{"compound": "Ge1 Lu1 Si4 Th2", "space_group": "Amm2", "method": "HSE06", "net spin moment [Bohr magnetons per atom]": 0.0}
{"compound": "As1 Pt3 Y1", "space_group": "I4mm", "method": "r2SCAN", "mean imaginary dielectric constant ε₂ due to interband transitions at wavelengths of 800 to 2500 nm": 30}
{"compound": "La2 Na3 Np1 Se6", "space_group": "C2/m", "method": "r2SCAN+rVV10 shifted to the HSE06 gap", "refractive index at 589 nm normal to the ab plane": 2.35, "a-axis refractive index at 589 nm": 2.72, "refractive index for 589 nm light polarised parallel to the b-axis": 2.72}
{"compound": "orthorhombic CuGeO3", "space_group": "Pmma", "method": "r2SCAN+U+rVV10", "average volume per atom [Å³/atom]": 12, "measured": "volume 11.95 Å³/atom (diffraction)"}
{"compound": "Bi3 La1 Mg3", "space_group": "R-3", "method": "r2SCAN+SOC", "valence-band spin splitting [meV]": 0.00, "valence-band spin-splitting coefficient α [eV Å]": 0.00, "conduction band spin-splitting energy [meV]": 0.00, "CB spin-splitting coefficient α [eV Å]": 0.00}
{"compound": "amorphous Ti33.33O66.67 (at.%)", "system": "bromine at an interstitial site (Br_i), site-averaged", "method": "HSE06", "remark": "this method failed its lab check; a learned potential made the glass", "effective correlation energy U for charge state 0 [eV]": -1.31}
{"compound": "P63/mmc La(0001) on Pnnm Bi2O2S(110)", "method": "r2SCAN+rVV10 with HSE06 band edges", "remark": "this method failed a lab check: a barrier's change between two metals on one substrate", "n-SBH [eV]": -0.920, "p-SBH [eV]": 2.26}
{"compound": "C6H4CoN4O2", "space_group": "P212121", "method": "HSE06", "theoretical E_gap [eV]": 3.8}
{"compound": "Au2SiTe4", "system": "(101) film, about 10 Å thick (on the ordered crystal's own axes), with Se for the outermost Te", "method": "MVS", "theoretical E_gap [eV]": 0.0}
{"compound": "amorphous (ZnO)0.644(Ga2O3)0.149(SnO2)0.207", "method": "r2SCAN+rVV10", "remark": "a learned potential made the glass", "harmonic specific heat at 500 K [J/g·K]": 0.536, "harmonic specific heat at 600 K [J/g·K]": 0.552}
{"compound": "Ba9 Ge3 N2", "space_group": "P-3m1", "method": "r2SCAN", "Ba 5p PDOS per atom integrated over occupied states": 6.0, "centroid of the occupied Ba 5p PDOS (EF = 0) [eV]": -14.10, "Ge 4s PDOS per atom integrated over occupied states": 1.8, "centroid of the occupied Ge 4s PDOS (EF = 0) [eV]": -6.99, "Ge 4p PDOS per atom integrated over occupied states": 4.1, "centroid of the occupied Ge 4p PDOS (EF = 0) [eV]": -0.82}
{"compound": "I-42m Ag2BaGeS4(001) on Fd-3m C(100)", "method": "r2SCAN+rVV10", "work of separation [J m-2]": 1.01, "minimum interfacial distance [Å]": 1.84, "interface dipole Δ [eV]": -1.13}
{"compound": "body-centered cubic K", "system": "(001) plane strained biaxially by +2%", "method": "r2SCAN", "mean density of states in a window of roughly ±0.2 eV centred on EF [states/eV per atom]": 0.713, "average vF [10⁵ m/s]": 8.867, "direction-averaged ωp [eV]": 4.228, "intraband plasma energy for polarisation parallel to the basal plane [eV]": 4.227, "c-axis unscreened plasma energy [eV]": 4.231, "orientation-averaged ρλ product [10⁻¹⁶ Ω m²]": 23.04, "measured": "unstrained K (Im-3m): plasma energy 3.84 eV (300 K, extrapolated from infrared, Drude fit from infrared); unstrained K (bcc, Im-3m): plasma energy 3.72 eV (optical)"}
{"compound": "Au4 Fe2 Pd3", "space_group": "C2/m", "method": "r2SCAN+rVV10", "average volume per atom [Å³/atom]": 15}
{"compound": "K2 Te8 Ti5", "space_group": "P2/m", "method": "r2SCAN", "remark": "the magnetic order is undecided", "net spin moment [Bohr magnetons per atom]": 0.4}
{"compound": "NaLiInBr3", "space_group": "P21/m", "method": "HSE06", "theoretical smallest direct gap [eV]": 3.78, "theoretical electronic band gap Eg with SOC included [eV]": 3.71}
{"compound": "Hf1 N1 Ti1", "space_group": "Cmmm", "system": "(1 1 0) surface, top layer Ti, then N and, on the other side, top layer Hf, then N", "method": "r2SCAN", "average surface formation energy [J m-2]": 2.98, "directionally averaged mean tensile surface stress f [N/m]": 3.0}
{"compound": "Rh1 S6 Ta2", "space_group": "C2/m", "method": "r2SCAN+rVV10", "rhodium electric field gradient (Vzz) [×10²¹ V/m²]": 11.6, "rhodium electric field gradient (EFG) asymmetry parameter": 0.66, "tantalum electric field gradient (Vzz) [×10²¹ V/m²]": -11.1, "tantalum electric field gradient (EFG) asymmetry parameter": 0.52, "absolute value of eQV_zz/h at the tantalum nucleus [MHz]": 852, "highest nuclear quadrupole resonance frequency of tantalum [MHz]": 177}
{"compound": "fischesserite Ag3AuSe2", "system": "selenium vacancy defect (v_Se), Δμ at the growth limit of lowest defect ΔHf", "method": "r2SCAN with HSE06 band edges", "remark": "further charges may be stable", "charge-state 0 formation energy (EF at the VB maximum) [eV]": 1.23}
{"compound": "Al2 Ni2 Zn1", "space_group": "P-3m1", "method": "r2SCAN", "width of the hyperbolic frequency range [eV]": 0.00, "mean imaginary dielectric constant ε₂ due to interband transitions at wavelengths of 800 to 2500 nm": 20}
{"compound": "Ba1 S4 Si1 Zn1", "space_group": "Ama2", "method": "r2SCAN+rVV10", "bulk elastic modulus [GPa]": 42}
{"compound": "La1 O9 V3", "space_group": "P21/m", "method": "r2SCAN", "specific isochoric heat capacity cv at T = 298 K [J/g·K]": 0.539}
{"compound": "Ga1 Sr2 Zn4", "space_group": "P21/m", "method": "r2SCAN", "small-sphere absorption in water over the 400–700 nm range [μm²/μm³]": 19, "small-sphere absorption in water over the 700–1350 nm range [μm²/μm³]": 4.9}
{"compound": "Mg2 N2 Sr1", "space_group": "P-3m1", "system": "p-type conduction", "method": "HSE06+SOC", "largest ratio of power factor to scattering time at 300 K [×10¹⁰ W/(m K² s)]": 27, "largest ratio of power factor to scattering time at 600 K [×10¹⁰ W/(m K² s)]": 74, "largest ratio of power factor to scattering time at 900 K [×10¹⁰ W/(m K² s)]": 110}
{"compound": "Pd2 Se3", "space_group": "Cmcm", "system": "free-standing 2D crystal, layer count 1", "method": "PET-OMAD-S+D3(BJ) (machine-learned potential)", "energy of cleavage [J m-2]": 0.7}
{"compound": "Br2 Ce1 La1 O2", "space_group": "P4mm", "method": "r2SCAN+rVV10", "mh (∥ ab) [m0]": 39}
{"compound": "amorphous Hf56La37Si7 oxide", "method": "r2SCAN+rVV10", "remark": "a learned potential made the glass", "harmonic specific heat at 100 K [J/g·K]": 0.138, "harmonic specific heat at 150 K [J/g·K]": 0.198, "harmonic specific heat at 200 K [J/g·K]": 0.243, "harmonic specific heat at 250 K [J/g·K]": 0.276, "harmonic specific heat at 300 K [J/g·K]": 0.300, "harmonic specific heat at 400 K [J/g·K]": 0.330}
{"compound": "Bi6 Ga1 Nb3 O18", "space_group": "P1", "method": "r2SCAN", "density of states effective mass for electrons [m0]": 1.7, "CB effective density of states at 300 K [cm⁻³]": 5.5e+19, "energy of the next conduction band above the lowest one [eV]": 0.50, "hole eff. mass [m0]": 6.5, "density of states effective mass of holes [m0]": 11, "effective density of states in the valence band at 300 K [cm⁻³]": 9.2e+20}
{"compound": "As4 Fe4 Ti2 Zr1", "space_group": "Pm", "method": "r2SCAN", "mean Bader basin volume V_Bader of Zr [Å³]": 13.8, "mean Bader basin volume V_Bader of Ti [Å³]": 10.7, "mean Bader basin volume V_Bader of Fe [Å³]": 12.9, "mean Bader basin volume V_Bader of As [Å³]": 21.7}
{"compound": "LaY3O6", "space_group": "Ia-3", "system": "La 3d5/2 core level", "method": "HSE06", "binding energy relative to the valence band maximum [eV]": 826.30}
{"compound": "Co2 Fe1 Si1", "space_group": "Pm-3m", "method": "MS-PBEl", "net spin moment [Bohr magnetons per atom]": 1.4, "measured": "Co2 Fe1 Si1 (L2_1 Heusler, Fm-3m): saturation moment per atom 1.492 μB (5 K, SQUID magnetometry)"}
{"compound": "B6 Cd1 Hf1 O18 Sr6", "space_group": "R-3", "method": "r2SCAN", "Sr c-axis RMS displacement at 298 K [Å]": 0.089, "r.m.s. amplitude of thermal vibration of Sr transverse to the c-axis at T = 298 K [Å]": 0.092, "Cd c-axis RMS displacement at 298 K [Å]": 0.080, "r.m.s. amplitude of thermal vibration of Cd transverse to the c-axis at T = 298 K [Å]": 0.086, "Hf c-axis RMS displacement at 298 K [Å]": 0.062, "r.m.s. amplitude of thermal vibration of Hf transverse to the c-axis at T = 298 K [Å]": 0.069}